Simulation summary

1. rock-salt PbSe in Fm-3m, at 4 GPa: DFT (PBE) G_VRH 31.56 GPa, aggregate Young's modulus Y (VRH) 81.32 GPa, elastic constant C11 161.0 GPa, elastic constant C12 15.49 GPa, elastic constant C44 16.63 GPa; vs expt.: PbSe (Fm-3m) at ambient pressure: Young's modulus = 65.2 GPa (300 K, from measured sound speeds, ultrasonic pulse-echo); PbSe (clausthalite, Fm-3m) at ambient pressure: shear modulus = 25.9 GPa; PbSe (cubic, Fm-3m) at ambient pressure: C11 = 117.8 GPa (single crystal, 298 K); PbSe (rock salt, Fm-3m) at ambient pressure: C12 = 19.3 GPa (298 K), C44 = 16.42 GPa (195.8 K)
2. Zn6S5Te in Cm, In substituting for Zn (site 5 of 6), 1 in 12: PET-OMat-S (machine-learned potential) substitution energy E_sub 1.20 eV
3. CaGe(BO3)2 in R-3: DFT (r2SCAN) wavenumber of the most intense infrared band in the 770–1250 cm⁻¹ region 1247 cm^-1, IIR of the most intense line in the range 770–1250 cm⁻¹ 5188 km/mol per formula unit, summed intensity of all IR-active modes within 770–1250 cm⁻¹ per unit volume 52.06 km/mol per Å³
4. zinc-blende gallium arsenide, +3% uniaxial strain along [001]: DFT (PBEsol) frequency of the lowest Γ-point optical mode (negative values denote imaginary frequencies) 263.0 cm^-1, Tr(κL)/3 at 300 K 34.71 W m-1 K-1, lattice thermal conductivity perpendicular to the c axis at 300 K 34.07 W m-1 K-1, c-axis lattice thermal conductivity at 300 K 35.98 W m-1 K-1, orientation-averaged phonon thermal conductivity at 300 K for isotopically pure material 35.40 W m-1 K-1; vs expt.: unstrained GaAs (F-43m): thermal conductivity = 46 W/(m K) (typical value); unstrained GaAs (zincblende, F-43m): thermal conductivity = 0.45 W/(cm K) (300 K)
5. NaCl-type scandium arsenide: PET-OMAD-S (machine-learned potential) average volume per atom 19.8 Å³/atom; vs expt.: volume = 20.39 Å³/atom (diffraction)
6. YCuGe2 in Cmcm, wavelength: 633, thickness: 10: DFT (r2SCAN) lowest of the three principal plasma energies 2.58 eV, reflectance at 633 nm 60 %, localised surface plasmon Q factor (−ε1/ε2) for 633 nm light 0.18, CIELAB L* 81, red–green coordinate a* 0.00, b* 5
7. NiSiP2 in P-4m2: DFT (r2SCAN) heat of formation -0.32 eV atom⁻¹
8. WSiC2 in P3m1: PET-MAD-S 1.6 (machine-learned potential) G_VRH 76.51 GPa, aggregate Young's modulus Y (VRH) 207.2 GPa, elastic constant C11 370.4 GPa, elastic constant C12 157.8 GPa, elastic constant C13 143.3 GPa, elastic constant C33 526.7 GPa
9. NaTa(BO3)2 in R-3: r2SCAN, on the structure from r2SCAN, of the electrons alone, at long wavelengths refractive index n (r2SCAN) 1.816, birefringence calculated with r²SCAN 0.255
10. Pb3SnS4 in P4/mmm: DFT (PBE) heat of formation -0.50 eV atom⁻¹
11. MoTe2 (molybdenum ditelluride), freestanding sheet, two layers, turned 180°, Te over Mo: DFT (LDA) conduction band minimum below the vacuum level 4.10 eV
12. NbReSe4 in Cm: r2SCAN+rVV10 average volume per atom 21.5 Å³/atom
13. Cs2Po in P-62m: hybrid DFT (HSE06) calculated band-gap energy 1.88 eV
14. Li3Ni5FeO9 in Imm2: r2SCAN+U magnetization M 0.17 μ_B/atom
15. CsSrCl3 (cesium strontium chloride) in P213: DFT (r2SCAN) heat of formation -2.58 eV atom⁻¹
16. Pt2P in Fm-3m: DFT (PBE) average volume per atom 16.0 Å³/atom
17. tiemannite (mercury selenide): DFT (PBEsol) average volume per atom 28.9 Å³/atom; vs expt.: volume = 28.07 Å³/atom (diffraction)
18. Th3Co2IrBe3 in P-62m: DFT (r2SCAN) average volume per atom 17.4 Å³/atom
19. Sc3Fe4AlGe in I212121: DFT (r2SCAN) magnetization M 0.77 μ_B/atom
20. LuCo2B2 in I4/mmm: DFT (r2SCAN) bulk elastic modulus 153 GPa
21. NaLiAuIn in F-43m: DFT (r2SCAN) magnetization M 0.00 μ_B/atom
22. Hf5NiSb3 in P63/mcm: DFT (r2SCAN) magnetization M 0.00 μ_B/atom
23. ZnP4 (zinc tetraphosphide) in P41212: DD-r2SCANH with spin-orbit coupling calculated band-gap energy 1.50 eV
24. zinc-blende cadmium selenide in F-43m, +0.5% biaxial strain in the (001) plane: DFT (PBE) hole effective mass (harmonic mean over directions) 0.155 m0, E_strain 0.176 meV per atom, mean in-plane stress σ∥ (positive = tensile) 0.187 GPa; vs expt.: unstrained CdSe (P63mc): hole mass = 0.6 m_e